* C12H20N2O2 (No. 2): r2SCAN+rVV10 NN H–N separation 1.02 Å, NN C–H separation 1.08 Å, NN C–O separation 1.22 Å, NN C–N separation 1.32 Å
* FePt2Cu (No. 123): r²SCAN NN Fe–Pt separation 2.65 Å, NN Pt–Cu separation 2.65 Å
* ordered Si0.5Sn0.25Ge0.25 (No. 9), -1% uniaxial strain along [001]: LAK theoretical bandgap 0.9 eV
* Ti7Co6 (No. 166): GGA-PBEsol formation energy per atom -0.4 eV per atom
* KBaYSi2O7 (No. 14), barium vacancy: DD-RSH-CAM (+2/+1) defect level above the top of the valence band 0.83 eV, (+2/+1) defect level below the bottom of the conduction band 7.80 eV, (+1/0) defect level above the top of the valence band 2.01 eV, (+1/0) defect level below the bottom of the conduction band 6.62 eV, (0/−1) defect level above the top of the valence band 2.23 eV, (0/−1) defect level below the bottom of the conduction band 6.41 eV
* HfRhGe (No. 189): r²SCAN imaginary dielectric function ε_2 (interband only) at 0.5 eV 40, imaginary dielectric function ε_2 (interband only) at 0.75 eV 24, imaginary dielectric function ε_2 (interband only) at 1 eV 18, imaginary dielectric function ε_2 (interband only) at 1.25 eV 20, imaginary dielectric function ε_2 (interband only) at 1.5 eV 23, imaginary dielectric function ε_2 (interband only) at 2 eV 18
* K3BiAs6Se12 (No. 147): r2SCAN+rVV10 (remark: doubtful: it includes the strain energy of another functional's geometry) formation energy per atom -0.5 eV per atom
* ordered Mg0.5Cd0.5S (No. 123), at 12 GPa: r2SCAN0 theoretical bandgap 2.2 eV
* LaBiO4 (No. 14): HSE ion-clamped dielectric constant 4.88, n 2.21, refractive index anisotropy (Δn) 0.075, reflectance R (hν < E_g) 0.142, electronic polarisability 12.1 Å³ per formula unit
* MgAg3Ga2 (No. 59): r²SCAN K_0 82 GPa
* In0.8125Ga0.1875As0.5625P0.4375/Al0.6875In0.3125As heterostructure on a (001) InP substrate: HSE06 + SOC conduction band lineup (Al0.6875In0.3125As measured from In0.8125Ga0.1875As0.5625P0.4375) 0.692 eV, valence band lineup (In0.8125Ga0.1875As0.5625P0.4375 measured from Al0.6875In0.3125As) 0.137 eV, theoretical band gap of In0.8125Ga0.1875As0.5625P0.4375 0.880 eV, theoretical band gap of Al0.6875In0.3125As 1.71 eV
* K2Li2NpO4 (No. 12): r²SCAN net magnetization 0.0 μB/atom
* CCl3F3Si (No. 12), at 2 GPa: rVV10 volume 18 Å³ per atom; vs measured: CCl3F3Si (C2/m) at ambient pressure: volume 21.24 Å³/atom (diffraction)
* Sb4As2Te3 (No. 166): r2SCAN+D4 volume 31 Å³ per atom
* AcNiSb (No. 194): HSE theoretical bandgap 0.0 eV
* ScIn(BO3)2 (No. 148), at 600 K: r²SCAN lattice contribution to the thermal conductivity along a within one grain of size 100 nm 5.3 W m-1 K-1, lattice thermal conductivity κ_L of an individual 100 nm crystallite along the b axis 5.3 W m-1 K-1, lattice contribution to the thermal conductivity along c within one grain of size 100 nm 3.8 W m-1 K-1
* Th3P4-type Zr3N4: r²SCAN mass density 7.04 g/cm3, atomisation energy per atom 6.92 eV per atom; vs measured: density 7.15 g/cm³ (cubic (c-Zr3N4))
* Cs3SmF6 (No. 12): r²SCAN splitting of the top two valence bands 0.00 eV
* (C4H6O4)(CH4ON2) (No. 15): diffusion Monte Carlo on cohesion (with LDA's fixed nodes, against r2SCAN+rVV10) cohesive energy correction ΔE_coh from diffusion quantum Monte Carlo -0.02 eV per atom
* Ca3AgGa3 (No. 12): r²SCAN CIELAB lightness L* 80, CIE 1976 a* coordinate 0.00, CIELAB b* (+ yellow, − blue) 5, C*_ab 5
* Al2TeS4 (No. 12), +3% shear strain between [010] and [100]: rev-vdW-DF2 directional harmonic mean hole mass ⟨1/m_h*⟩⁻¹ 0.839 mₑ, strain energy 0.522 meV/atom, shear stress 0.240 GPa
* NiAl(110) on B-ended HfB2(0001) (aluminium diboride structure): r2SCAN+rVV10 interface separation energy 3.97 J/m², work of adhesion (lesser of the work of separation and twice the metal surface energy) 3.97 J/m², contact angle (CA) 10 °, interface spacing 1.87 Å
* Hg2CdZnS4 (I-42m), Li on Cd's site: HSE (+1/−1) defect level above the top of the valence band 0.39 eV, (+1/−1) defect level below the bottom of the conduction band 0.98 eV
* RbCeBeSe3 (No. 11): r2SCAN+rVV10 theoretical direct band gap 0.95 eV